Computed values

MnPd (P4/mmm) by HSE06 -> calculated band gap 0.00 eV
BiSiTe3 (R-3) by HSE06 + SOC -> undoped Seebeck coefficient with scattering by density of states (300 K) -500 μV/K, undoped Seebeck coefficient with scattering by density of states (600 K) -287 μV/K, undoped Seebeck coefficient with scattering by density of states (900 K) -188 μV/K
delafossite silver indium oxide, N_O defect, assuming phase equilibrium with the bulk decomposition products by r²SCAN with HSE06 band edges (remark: further charges may be stable) -> formation energy with Fermi level in mid gap 5.07 eV
LaAlSi (P-6m2) by r²SCAN -> plasma frequency 2.38 eV, rms Fermi velocity 4.64 ×10⁵ m/s, resistivity times mean free path 44.7 ×10⁻¹⁶ Ω m², lowest plasma frequency 2.27 eV, highest plasma frequency 2.43 eV, resistivity times mean free path along best axis 42.6 ×10⁻¹⁶ Ω m² [observed: LaAlSi (I41md): plasma energy 1.49 eV (single crystal, 295 K, infrared reflectivity)]
WMo2Se2S4 (P-6m2) by r²SCAN+rVV10 -> mean Bader charge (W) 1.14 e, mean Bader charge (Mo) 1.33 e, mean Bader charge (Se) -0.56 e, mean Bader charge (S) -0.67 e
Co2Ge3Se3 (R-3) by r²SCAN -> bulk over shear modulus 1.34, longitudinal sound speed 5.65 km/s, transverse sound speed 3.45 km/s, mean sound speed 3.81 km/s, Debye temperature 435 K, minimum lattice thermal conductivity 1.0 W/(m K)
Si2Se (Imma) by r²SCAN+rVV10 -> volume 22.9 Å³ per atom
W2MoTe2S4 (P3m1) by r²SCAN+rVV10 -> mean Bader basin volume (W) 13.3 Å³, mean Bader basin volume (Mo) 15.0 Å³, mean Bader basin volume (Te) 28.4 Å³, mean Bader basin volume (S) 22.6 Å³
Zr2Ta3Ru (P6_3/mmc) by r²SCAN -> bulk modulus 179 GPa
aluminum nitride (Fm-3m), N_Al defect by r²SCAN with HSE06 band edges -> zero phonon line (electron capture at charge -2) 3.04 eV, relaxation energy (electron capture at charge -2) 1.08 eV, mean phonon energy (electron capture at charge -2) 142 meV, lower bound on the Huang Rhys factor (electron capture at charge -2) 7.6, classical barrier to nonradiative capture (electron capture at charge -2) 0.90 eV, emission peak if radiative (electron capture at charge -2) 1.97 eV
Cd3BeSe4 (P-43m), (210) surface by r²SCAN+rVV10 -> surface energy 0.74 J/m²
wurtzite gallium(III) nitride, F_i–Zn_Ga center by HSE06 (remark: Zn_Ga–F_i(+1) can rearrange into a lower defect; Zn_Ga–F_i can rearrange into a lower defect) -> net spin moment (charge +1) 1 μB
SrRu2Si2 (I4/mmm) by r²SCAN -> field gradient Vzz (Sr) -9.08 ×10²¹ V/m², field gradient's asymmetry (Sr) 0.00, quadrupole coupling size (Sr) 66.9 MHz, highest NQR line (Sr) 11.2 MHz, field gradient Vzz (Ru) 9.11 ×10²¹ V/m², field gradient's asymmetry (Ru) 0.00
Ag2CuAl2 (11-20) surface (R3m), 7.1 Å thick layer by r²SCAN+rVV10 -> density of states within about 0.2 eV of the Fermi level 0.335 states/eV per atom
Pt15AlSn4 (115) surface (P4/mmm) by r²SCAN (remark: on (115), nearest to Al and Pt) -> barrier to splitting adsorbed H2O in r2SCAN 0.50 eV, transition-state energy for splitting H2O in r2SCAN -0.14 eV, energy of H2O's fragments side by side in r2SCAN -0.85 eV
SrPd2Ge (Pmmn) by r²SCAN -> states at the Fermi level 0.41 per eV per atom